Computed values

| formula | symmetry | functional | remark | result | lab value |
|---|---|---|---|---|---|
| RbAgBr6 | P-1 | HSE06 hybrid DFT | - | theoretical minimum direct band gap 2.08 eV; bandgap calculated with spin–orbit coupling (SOC) 2.05 eV | - |
| tetragonal SrO$_2$ | I4/mmm | PBE0 | - | theoretical minimum direct band gap 5.35 eV | - |
| monoclinic Nb$_3$LiO$_8$ | P2$_1$/c | HSE06 hybrid DFT | - | theoretical minimum direct band gap 4.68 eV; bandgap calculated with spin–orbit coupling (SOC) 4.63 eV | band gap 3.76 eV (powder, diffuse reflectance), band gap 3.89 eV (powder, optical absorption edge) |
| tetragonal V$_2$ZnOTe$_2$ | I$\bar{4}$m2 | HSE06 hybrid DFT | - | theoretical minimum direct band gap 0.71 eV | - |
| hexagonal VAlN$_2$ | P6$_3$/mmc | HSE06 hybrid DFT | - | theoretical minimum direct band gap 1.83 eV | - |
| rhombohedral InNaO$_2$ | R$\bar{3}$m | HSE06 hybrid DFT | - | theoretical minimum direct band gap 3.67 eV; bandgap calculated with spin–orbit coupling (SOC) 3.59 eV | band gap 3.9 eV (rhombohedral delafossite, powder, diffuse reflectance spectroscopy), band gap 3.9 eV (powder) |
| CsScVI6 | P312 | r2SCAN+U+rVV10 | - | theoretical minimum direct band gap 2.11 eV; bandgap calculated with spin–orbit coupling (SOC) 2.03 eV | - |
| triclinic MgSi$_7$P$_{10}$ | P1 | HSE06 hybrid DFT | - | theoretical minimum direct band gap 1.95 eV | - |
| tetragonal WMgHoLiN$_4$ | I$\bar{4}$ | HSE06 hybrid DFT | 4f levels left out | theoretical minimum direct band gap 3.93 eV; bandgap calculated with spin–orbit coupling (SOC) 3.73 eV | - |
| monoclinic PdFeLa$_2$O$_6$ | C2/m | r2SCAN+U | - | theoretical minimum direct band gap 0.58 eV | - |
| monoclinic WBaF$_7$ | P2$_1$/c | HSE06 hybrid DFT | - | theoretical minimum direct band gap 2.21 eV | - |
| triclinic Hg$_2$Tl$_2$Se$_2$S | P$\bar{1}$ | r2SCAN+rVV10 | - | theoretical minimum direct band gap 1.03 eV; bandgap calculated with spin–orbit coupling (SOC) 0.77 eV | - |
| triclinic C$_{13}$H$_{16}$O$_4$ | P$\bar{1}$ | HSE06 hybrid DFT | - | theoretical minimum direct band gap 3.73 eV; bandgap calculated with spin–orbit coupling (SOC) 3.71 eV | - |
| La3CeO4Cl4 | Pmm2 | HSE06 hybrid DFT | - | theoretical minimum direct band gap 3.55 eV | - |
| monoclinic CrK$_2$CsF$_6$ | P2$_1$/c | HSE06 hybrid DFT | - | theoretical minimum direct band gap 6.01 eV | - |
| monoclinic NpIn$_2$Ca$_3$N$_6$ | C2/m | HSE06 hybrid DFT | - | theoretical minimum direct band gap 2.80 eV | - |
| BaTiN₂ | P4/nmm | HSE06 hybrid DFT | - | theoretical minimum direct band gap 1.97 eV; bandgap calculated with spin–orbit coupling (SOC) 1.71 eV | - |
| trigonal HfSeS | P3m1 | HSE06+D3 | - | theoretical minimum direct band gap 2.41 eV; volumetric mass density 7.13 g cm⁻³; formation energy with respect to competing phases 2 meV per atom | - |
| BaZnOSe | P63mc | r2SCAN meta-GGA | - | theoretical minimum direct band gap 2.52 eV | - |
| monoclinic AlCdCuTe$_3$ | Cm | HSE06 hybrid DFT | - | theoretical minimum direct band gap 1.47 eV; bandgap calculated with spin–orbit coupling (SOC) 1.31 eV | - |
| C4H4O4Br2 | C2/c | HSE06 hybrid DFT | - | theoretical minimum direct band gap 5.08 eV; bandgap calculated with spin–orbit coupling (SOC) 5.04 eV | - |
| SrV13O18 | P1 | HSE06 hybrid DFT | - | theoretical minimum direct band gap 1.57 eV | - |
| monoclinic CoCaSrN$_2$ | C2/m | HSE06 hybrid DFT | - | theoretical minimum direct band gap 1.99 eV | - |
| orthorhombic TbCuSO$_7$H$_3$ | Pnma | HSE06 hybrid DFT | 4f levels left out | theoretical minimum direct band gap 4.76 eV | - |
| C13H10O3 | P-1 | HSE06 hybrid DFT | - | theoretical minimum direct band gap 3.73 eV; bandgap calculated with spin–orbit coupling (SOC) 3.73 eV | - |
| monoclinic Bi$_4$Rb$_2$Se$_7$ | P2$_1$/m | HSE06 hybrid DFT | - | theoretical minimum direct band gap 1.21 eV; bandgap calculated with spin–orbit coupling (SOC) 0.65 eV | - |
| MgAl2Se2S2 | R-3m | r2SCAN+rVV10 | - | theoretical minimum direct band gap 2.87 eV | - |
| tetragonal Al$_2$HgS$_4$ | P$\bar{4}$2c | HSE06 hybrid DFT | - | theoretical minimum direct band gap 2.96 eV | - |
| monoclinic BiAgCsBr$_6$ | C2 | HSE06 hybrid DFT | - | theoretical minimum direct band gap 1.32 eV; bandgap calculated with spin–orbit coupling (SOC) 1.17 eV | - |
| cubic ordered CdSe$_{0.75}$S$_{0.25}$ | P$\bar{4}$3m | HSE06 hybrid DFT | - | theoretical minimum direct band gap 1.60 eV; bandgap calculated with spin–orbit coupling (SOC) 1.49 eV | - |
| triclinic V$_{12}$Zn$_6$MgO$_{24}$ | P1 | HSE06 hybrid DFT | - | theoretical minimum direct band gap 1.70 eV | - |
| HgIn2Se4 | I-4 | BEEF-vdW | - | theoretical minimum direct band gap 0.65 eV | band gap 1.45 eV |